Calculations on rhombohedral SrNi₂(AsO₄)₂ in R3̄, no. 148 with r2SCAN+U yield a K0 of 73 GPa.

With r2SCAN, we obtain for LuAg4 in I4/m a K0 of 98 GPa.

Calculations on rhombohedral Ga₃Al₂As₂Sb₃ in R3m, no. 160 with SevenNet-0 (machine-learned potential) yield a K0 of 49 GPa.

With r2SCAN, we obtain for orthorhombic ordered Sn₀.₅Si₀.₅O₂ in Cmcm, no. 63 a K0 of 117 GPa.

Calculations on orthorhombic Ta₂VPt₃ in Pmma, no. 51 with r2SCAN yield a K0 of 246 GPa.

In experiments on BiMn2O5 (Pbam), the bulk modulus is 138 GPa (synchrotron powder XRD in diamond anvil cell). Calculations on mullite-type BiMn₂O₅ with PBE+D3, Reuss's bound, as under hydrostatic pressure yield a K0 of 140 GPa.

With PBEsol, we obtain for rhombohedral Lu₆MoO₁₂ in R3̄, no. 148 (lattice parameters set to Sc₆MoO₁₂ values) a K0 of 262 GPa.

With r2SCAN, we obtain for tetragonal Ba₂InGa₄Ge₃ in P4̄m2, no. 115 a K0 of 52 GPa.